DFT results

Formula, Symmetry, System, Method, Remark, Result, observed
GeSi2O6, C2/c, P on Si's site, r2SCAN with HSE06 band edges, -, zero phonon line (hole capture at charge -1) 4.91 eV; relaxation energy (hole capture at charge -1) 1.62 eV; mean phonon energy (hole capture at charge -1) 65 meV; classical barrier to nonradiative capture (hole capture at charge -1) 1.66 eV; emission peak if radiative (hole capture at charge -1) 3.29 eV; emission width at 300 K (hole capture at charge -1) 0.83 eV, -
NaAl2WO6, C2/c, -, r2SCAN+U, -, energy above hull 75 meV/atom; density 5.16 g/cm³, -
Nb2Co7, -, "(001) film, about 12 Å thick", WC, -, density of states within about 0.2 eV of the Fermi level 1.343 states/eV per atom; spin polarisation near the Fermi level -46.94 %; largest spin moment on one atom 1.468 μB, -
Ba2Mg15In2, "R-3m, No. 166", -, r²SCAN, -, interband ε2 (0.5 eV) 105; interband ε2 (0.75 eV) 60; interband ε2 (1 eV) 63; interband ε2 (1.25 eV) 56; interband ε2 (1.5 eV) 50; interband ε2 (2 eV) 20, -
Hf2MnB2, "P4/mbm, No. 127", "(101) surface plane, 7.3 Å film", HSE06, -, density of states within about 0.2 eV of the Fermi level 0.269 states/eV per atom; spin polarisation near the Fermi level 2.37 %; largest spin moment on one atom 3.883 μB, -
Hf2Mn2Al, "P4/mbm, No. 127", -, r²SCAN, -, absorption of a small sphere in water (400 to 700 nm) 14 μm²/μm³; absorption of a small sphere in water (700 to 1350 nm) 4.8 μm²/μm³, -
OsTe2, "Pa-3, No. 205", -, r²SCAN, -, volume 22.3 Å³/atom, volume = 21.81 Å³/atom (diffraction)
Pbcn W2C(010) on F-43m ZnS(110), -, -, r2SCAN+rVV10 with HSE06 band edges, this method failed a lab check: a barrier's change between two metals on one substrate, electron barrier 1.07 eV; hole barrier 2.33 eV, -
Sc5GeS5, "C2/m, No. 12", -, r²SCAN, -, width of hyperbolic range 0.00 eV; mean interband ε2 from 800 to 2500 nm 3.6, -
Y3MgSn2, P42/mmc, -, r²SCAN, the magnetic order is undecided, largest atomic moment 0.06 μB; magnetisation 0.02 T; size of the spin polarisation at Fermi level 34 %; lead of parallel spins over the best other order 0.0 meV per magnetic atom, -
ZrCl3, "P6_3/mcm, No. 193", -, vdW-DF-cx, -, spin moment of Zr 0.00 μB, -
Mn3CoIr12, "P4/mmm, No. 123", -, r²SCAN, -, magnetisation 0.004 T; spin polarisation at Fermi level -11 %, -
VMn5Si2, R-3m, -, r²SCAN, -, spin polarisation at Fermi level 100 %, -
Ba2CrSnO6, "I4/mmm, No. 139", -, r2SCAN+U, -, energy above hull 78 meV/atom; density 6.87 g/cm³; formation energy with spin-orbit coupling -2.526 eV/atom, -
La5Bi2O12, "C2/m, No. 12", -, r²SCAN, -, states at Fermi level with spin-orbit coupling 0.12 per eV per atom, -
SrZnBi2, "I4/mmm, No. 139", -, PBEsol + spin-orbit coupling, -, electron phonon coupling lambda 0.40; three lowest branches share of lambda 26 %; superconducting temperature 0.12 K; superconducting temperature anisotropic 0.16 K; superconducting temperature by McMillan's formula 0.15 K; superconducting temperature by Allen and Dynes formula 0.15 K, -